Simulation summary

Crystal & Symmetry & System & Theory & Remark & Magnetic moment per atom [Bohr magnetons per atom] & experimental value \\
\hline
MgCl$_{2}$ & P$\bar{3}$1m & - & r2SCANh & - & 0.0 & - \\
Mn$_{3}$Co$_{6}$Ga$_{2}$Si & I4/mmm & (001) plane strained biaxially by +1%, remaining dimensions unchanged & DFT-PBEsol & - & 1.1 & - \\
LiAgCl$_{2}$ & P6$_{3}$mc & - & DFT (r2SCAN) & - & 0.0 & - \\
Ba$_{3}$Zr$_{2}$Os$_{2}$O$_{12}$ & Pn$\bar{3}$m & - & DFT (r2SCAN) & - & 0.0 & - \\
Cu$_{2}$MgGeO$_{4}$ & C2/c & - & DFT (r2SCAN) & - & 0.0 & - \\
BaLa$_{2}$S$_{4}$ & C2/m & - & r2SCAN+rVV10 & - & 0.0 & - \\
stannite Cu$_{2}$HgSnSe$_{4}$ & I$\bar{4}$2m & - & r2SCAN+rVV10 & - & 0.0 & - \\
MgB$_{2}$C$_{2}$ & P$\bar{3}$m1 & - & DFT (r2SCAN) & - & 0.0 & - \\
C15 LuFe2 & Fd-3m & spins alternating (001) planes & LDA (VWN) & - & 0.0 & LuFe2 (Fd-3m): saturation moment per atom = 0.99 μB (4.2 K, saturation magnetization) \\
IrSn$_{2}$ & I4/mcm & - & DFT (r2SCAN) & - & 0.0 & - \\
Ge$_{5}$Sb$_{2}$Te$_{5}$ & Cm & - & r2SCAN+D4 & - & 0.0 & - \\
Ra$_{3}$Er$_{4}$O$_{9}$ & R$\bar{3}$ & - & DFT (r2SCAN) & 4f moments left out & 0.0 & - \\